Computed values

r2SCAN+rVV10 run on Ba3Ag2Zn2Sb4 in P-3m1 finished: ε_2^inter(3 eV) = 12, ε_2^inter(5 eV) = 8.1
r2SCAN+rVV10 run on K3Na3CaI8 in R-3m finished: average QTAIM charge of K = 0.82 e, average QTAIM charge of Na = 0.87 e, average QTAIM charge of Ca = 1.53 e, average QTAIM charge of I = -0.83 e
hybrid DFT (HSE06) run on AcLaS4 in Cm finished: volume = 27.1 Å³ per atom
r2SCAN+rVV10 run on 2D heterostructure CaFI/phosphorene finished: interface binding energy = 12.8 meV/Å^2, d_int = 3.68 angstrom, interlayer dipole step = -0.110 eV
r2SCAN+rVV10 run on NaAlP2Se6 in C2, sheet, 3 layers finished: cleaving energy = 0.25 J/m²
DFT (r2SCAN) run on CuGa2PS2 in I-4m2 finished: volume = 19.2 Å³ per atom
DFT (r2SCAN) run on Hf3Zr2Bi2 in C2/m finished: volume = 23.6 Å³ per atom
DFT (r2SCAN) run on AgCuF3 in P21/c finished: electron effective mass m_e* at 4° from the (001) normal = 6.8 m_e, electron effective mass m_e* at 4° from a = 15 m_e, effective electron mass in the b direction = 17 m_e
DFT (r2SCAN) run on SrNiSn4 in Cmcm finished: reflectance at 450 nm = 64 %, reflectance at 550 nm = 65 %, reflectance at 633 nm = 69 %, reflectance at 650 nm = 70 %
DFT (r2SCAN) run on La2MnNi9 in Cmmm finished: magnetisation μ_0M = 0.44 T, spin polarization at the Fermi level = -51 %
PET-OMat-S (machine-learned potential) run on Ru4LiGaGe2 in P4/mmm finished: volume = 13.5 Å³ per atom
RPA@r2SCAN run on ZrMoSe2Te2 in P3m1 finished: formation energy per atom = -0.71 eV atom⁻¹
r2SCAN with HSE06 band edges run on NZP-type BaZr4(PO4)6, F substitutional on O, Wyckoff site 18f, x = 0.07, y = 0.22, z = 0.7 finished: PL FWHM (300 K, hole capture, initial charge -1) = 0.94 eV
DFT (r2SCAN) run on ScZr2NiCu2In3 in Amm2 finished: average QTAIM charge of Sc = 1.54 e, average QTAIM charge of Zr = 1.42 e, average QTAIM charge of Ni = -0.91 e, average QTAIM charge of Cu = -1.18 e, average QTAIM charge of In = -0.37 e
r2SCAN + SOC run on Hf3ZrO8 in P1, electrons finished: thermopower at 600 K for a doping level of 1e+18 cm⁻³ = -765 uV/K, thermopower at 600 K for a doping level of 1e+19 cm⁻³ = -567 uV/K, thermopower at 600 K for a doping level of 1e+20 cm⁻³ = -371 uV/K, thermopower at 600 K for a doping level of 1e+21 cm⁻³ = -189 uV/K
DFT (PBEsol) run on Ti3Fe4Sn in P4/mmm, in the unit cell of Ti3Fe4Ga finished: DOS within ~0.2 eV of E_F = 0.378 states/eV per atom
DFT (r2SCAN) run on Fe4CoNi in C2/m finished: ρλ along the worst axis = 9.67 ×10⁻¹⁶ Ω m², spin polarisation of the current = 68 %
DFT (r2SCAN) run on ilmenite (FeTiO3) finished: phonon mean-free-path at a normalised accumulated thermal conductivity of 0.5 at 300 K (Peierls–Boltzmann equation, r²SCAN) = 16.6 nm, 4-phonon to total scattering rate ratio for heat-carrying modes (phonon BTE, r2SCAN, 300 K) = 4.1 %
r2SCAN + SOC run on FePSe in P21/c (remark: The undoped crystal's own electrons and holes change the coefficient by 10 μV/K or more up to 10¹⁹ per cm³ at 900 K, and the second set's often at heavier doping and lower temperature too. Those values, of which some even have their sign reversed, hang on the gap, and on giving electrons and holes the same relaxation time. r2SCAN usually makes a gap too narrow) finished: intrinsic thermopower at 600 K = -301 uV/K, intrinsic thermopower at 900 K = -271 uV/K
r2SCAN+rVV10 run on TeSe in P1 finished: elastic constant C44 = 26.4 GPa, elastic constant C55 = 29.5 GPa, elastic constant C66 = 11.2 GPa, elastic constant C14 = 9.0 GPa, elastic constant C15 = 0.5 GPa, elastic constant C16 = 1.1 GPa
evGW0 run on Bi2Hg3S2Cl8 in C2/m, r2SCAN+rVV10 optimized structure finished: theoretical E_gap = 4.81 eV [experimental value: band gap = 3.26 eV (optical measurement)]
LAK run on SrCrO4 in P21/c finished: lattice parameter a = 6.780 angstrom, b-axis lattice constant = 7.417 angstrom, unit-cell edge length c = 8.633 angstrom, unit-cell angle β = 126.77 deg [experimental value: a = 7.065, b = 7.376, c = 6.741 Å (monazite-type, P21/n setting, powder XRD, on the paper's own axes)]
HSE06 + SOC run on alpha-PbO2-type MgF2, conduction electrons finished: maximum power factor divided by relaxation time at 300 K = 3.1 ×10¹⁰ W/(m K² s), maximum power factor divided by relaxation time at 600 K = 8.5 ×10¹⁰ W/(m K² s), maximum power factor divided by relaxation time at 900 K = 16 ×10¹⁰ W/(m K² s)
r2SCAN+U run on CrVO4-type VPO4 in Cmcm finished: n-type DOS effective mass = 3.7 m_e, conduction band effective density of states N_c at 300 K = 1.8e+20 cm⁻³, energy offset of the next same-spin conduction band = 0.19 eV, hole effective mass m_h* = 7.5 m_e, hole density-of-states effective mass = 9.7 m_e, VB effective density of states at 300 K = 7.6e+20 cm⁻³